Calculated properties

La2MgS4 (Pnma, #62), at T = 300 K; r2SCAN+rVV10; lattice thermal conductivity 2.5 W/(m K); isotopically pure lattice thermal conductivity 2.5 W/(m K); lattice thermal conductivity in 100 nm grains 1.6 W/(m K); lattice thermal diffusivity 1.9 mm²/s; isochoric heat capacity 1.36 MJ/(m³ K); heat capacity weighted anharmonic linewidth percent of frequency 1.9
Li2Cu2F5 (P21/m); r2SCAN meta-GGA; nearest neighbours (Cu–F) 1.81 Å; nearest neighbours (Li–F) 1.92 Å
rock-salt ScN (Fm-3m); HSE06 hybrid DFT; theoretical band gap 0.92 eV [experimental value: band gap = 0.9 eV]
CsSnBi (P63mc, #186), (11-20) surface plane, slab thickness = 9.2 Å; HSEsol; surface ionization energy 3.57 eV
Ag2CdZn3Ga2S8 (P1, #1), holes; r2SCAN + SOC; highest power factor over relaxation time (with a coefficient of at least 100 microvolt per K, 300 K) 9.5 ×10¹⁰ W/(m K² s)
Sb4Se3S3 (P21/m); r2SCAN and r2SCAN+rVV10; static dielectric constant 61.8
RbAgMn2Br8 (P-3, #147); r2SCAN+U+rVV10; plasma frequency 0.51 eV; rms Fermi velocity 1.42 ×10⁵ m/s; resistivity times mean free path 307 ×10⁻¹⁶ Ω m²; lowest plasma frequency 0.48 eV; highest plasma frequency 0.56 eV; resistivity times mean free path along best axis 306 ×10⁻¹⁶ Ω m²
sinoite (disilicon dinitride oxide), H_i-O_N associate; HSE06 hybrid DFT; net spin moment (charge 0) 0 μB
amorphous Zr2Al2O7, P on Al's site, mean over sites; r2SCAN meta-GGA (remark: the same calculation in HSE06 failed its lab check; a learned potential made the glass); transition level above valence band (+2/+1) 3.37 eV; transition level above valence band (+1/0) 2.16 eV; transition level above valence band (0/-1) 3.61 eV; transition level above valence band (+2/0) 2.76 eV
Cs2MgFe(CN)6 (Fm-3m); r2SCAN meta-GGA; mean phonon frequency (Cs) 39 cm-1; mean phonon frequency (Mg) 313 cm-1; mean phonon frequency (Fe) 362 cm-1; mean phonon frequency (C) 742 cm-1; mean phonon frequency (N) 545 cm-1
Ra2InO3Br (P4/nmm); r2SCAN meta-GGA; electrons per atom (filled shells, Br 4p) 5.7; band centre from the valence band top (filled shells, Br 4p) -1.88 eV
Ca2Ni3As (R-3m, #166), at the lattice parameters of Ca2Rh3As; DFT (PBEsol); lowest optical phonon at the zone centre (negative if imaginary) 59.96 cm⁻¹
RbSc(SeO3)2 (P63mc), on the r2SCAN structure; HISS; theoretical band gap 6.75 eV [experimental value: optical gap = 4.9 eV (298 K, UV-vis diffuse reflectance)]
FeAs4 (C2221, #20), point defect S_As, 8c lattice site at (0.22, 0.48, 0.7) in reduced coordinates; r2SCAN with HSE06 band edges; unpaired electrons (charge +1) 0.00; unpaired electrons (charge 0) 1
ScHf5N6 (C2/m, #12); r2SCAN meta-GGA; elastic constant (C11) 491 GPa; elastic constant (C12) 150 GPa; elastic constant (C13) 170 GPa; elastic constant (C22) 490 GPa; elastic constant (C23) 179 GPa; elastic constant (C33) 460 GPa
Co40B34Fe26 metallic glass; r2SCAN meta-GGA (remark: a learned potential made the glass; this method failed its lab check); vibrational thermal conductivity at 300 K 0.85 W/(m K)
Ba2YGeS5 (Cmc21, #36); r2SCAN+rVV10; states at the Fermi level per eV per atom of its element (Ba 5d) 0.006; states at the Fermi level per eV per atom of its element (Y 4d) 0.013; states at the Fermi level per eV per atom of its element (Ge 4s) 0.099; states at the Fermi level per eV per atom of its element (Ge 4p) 0.055; states at the Fermi level per eV per atom of its element (S 3p) 0.026
amorphous Al67Si27Zr6 oxide; r2SCAN+rVV10 (remark: a learned potential made the glass; this method failed its lab check; its conductivities tend to be low); Allen-Feldman thermal conductivity (100 K) 0.475 W/(m K); Allen-Feldman thermal conductivity (150 K) 0.731 W/(m K); Allen-Feldman thermal conductivity (200 K) 0.926 W/(m K); Allen-Feldman thermal conductivity (250 K) 1.07 W/(m K); Allen-Feldman thermal conductivity (400 K) 1.32 W/(m K); Allen-Feldman thermal conductivity (500 K) 1.40 W/(m K)
Sr2Mg3ZnGe4 (P-4m2); r2SCAN meta-GGA; reflectance (450 nm) 51 %; reflectance (550 nm) 40 %; reflectance (633 nm) 38 %; reflectance (650 nm) 37 %
Sc6CuP2 (P-62m, #189); N12 (remark: doubtful); volume 18.0 Å³ per atom
CuInSn (R-3m, #166); DFT-LDA; density of states within about 0.2 eV of the Fermi level 0.421 states/eV per atom
ScAsTe (P4/nmm, #129); r2SCAN+rVV10; net magnetic moment 0.00 μB per atom
Zr6RhTe2 (P-62m, #189); r2SCAN meta-GGA; net magnetic moment 0.00 μB per atom
Mg2VO2(BO3) (Pbam); r2SCAN+U and HSE06; strongest infrared line 1234 cm-1; strongest infrared line's intensity 1432 km/mol; total infrared intensity 7065 km/mol; highest polar longitudinal frequency 1371 cm-1